Calculations on hexagonal Ba5SrB2P2O6 (space group P-6m2) with MACE-MPA-0 (machine-learned potential) yield a mean atomic volume of 21.7 Å^3/atom.

Calculations on hexagonal Ni2HfSb (nickel hafnium antimonide) (space group P6_3/mmc) with r²SCAN yield a mean atomic volume of 15.6 Å^3/atom.

With HSE, we obtain for trigonal intermetallic Ta2Mo (space group P-3m1) a mean atomic volume of 17.0 Å^3/atom.

Calculations on monoclinic C8H10K4O13 (space group C2) with r²SCAN+rVV10 yield a mean atomic volume of 10.8 Å^3/atom. When it is measured, the volume is 11.05 Å³/atom (135 K, diffraction).

Calculations on CaNi(AsO4)(OH) (space group P212121) with r²SCAN+U yield a mean atomic volume of 10.9 Å^3/atom. As measured, CaNi(AsO4)(OH) (P212121) has a volume of 10.97 Å³/atom (diffraction).

Calculations on hexagonal intermetallic BaCa2Bi3 (space group P6_3/mcm) with rev-vdW-DF2 yield a mean atomic volume of 37.7 Å^3/atom.

Calculations on Pb3Ge5 (space group Amm2) (+0.75% biaxial strain in the (010) plane) with HSEsol+SOC yield a mean atomic volume of 28.7 Å^3/atom.

With r²SCAN, we obtain for rhombohedral intermetallic Sc2Rh2Zn15 (space group R-3m) a mean atomic volume of 14.9 Å^3/atom.

Calculations on In2ZrF6 (space group P-31m) (at 3 GPa) with r²SCAN+rVV10 yield a mean atomic volume of 16.9 Å^3/atom.

Calculations on low-temperature orthorhombic NaCN (space group Pmmn) with GGA-PBEsol yield a mean atomic volume of 15.6 Å^3/atom.

Calculations on tetragonal intermetallic Pt2Ni5 (space group I4/mmm) with GGA-PBEsol yield a mean atomic volume of 11.9 Å^3/atom.

Calculations on orthorhombic ordered BaSe0.8Te0.2 (space group Immm) with r²SCAN yield a mean atomic volume of 38.2 Å^3/atom.

Calculations on Cs2NbF4 (space group I4/mmm) with r²SCAN yield a mean atomic volume of 20.0 Å^3/atom.

With r²SCAN, we obtain for rhombohedral Nb2InB (niobium indium boride) (space group R-3m) a mean atomic volume of 16.5 Å^3/atom.

Calculations on rhombohedral SrSnZr2O6 (strontium tin zirconium oxide) (space group R3) (at 4 GPa) with r²SCAN yield a mean atomic volume of 14.1 Å^3/atom.

Calculations on hexagonal Sc10As3Se3 (space group P-62m) with r²SCAN yield a mean atomic volume of 19.3 Å^3/atom.

Calculations on cubic K2NaGdCl6 (potassium sodium gadolinium chloride) (space group Fm-3m) with r²SCAN+rVV10 yield a mean atomic volume of 29.4 Å^3/atom.

Calculations on hexagonal Cs3Mo2Cl9 (cesium molybdenum chloride) (space group P6_3/mmc) with r²SCAN+U+rVV10 yield a mean atomic volume of 29.2 Å^3/atom. When it is measured, the volume is 29.37 Å³/atom (diffraction).

With GGA-PBEsol, we obtain for tetragonal intermetallic CrPt2In (space group P4/mmm) a mean atomic volume of 15.8 Å^3/atom.

With GGA-PBEsol, we obtain for CaIrGaSn (space group Cmc21) a mean atomic volume of 20.2 Å^3/atom.

Calculations on rhombohedral Ba3Ti4O9 (barium titanium oxide) (space group R-3m) with HSE yield a mean atomic volume of 13.4 Å^3/atom.

Calculations on triclinic C14H18O2 (space group P-1) with r²SCAN+rVV10 yield a mean atomic volume of 8.1 Å^3/atom.

With r²SCAN, we obtain for orthorhombic CaPd3P (calcium palladium phosphide) (space group Aea2) a mean atomic volume of 17.8 Å^3/atom.

Calculations on monoclinic Cr2F5 (chromium fluoride) (space group C2/c) with r²SCAN+U yield a mean atomic volume of 12.8 Å^3/atom. In the lab, Cr2F5 (C2/c) shows a volume of 12.85 Å³/atom (diffraction).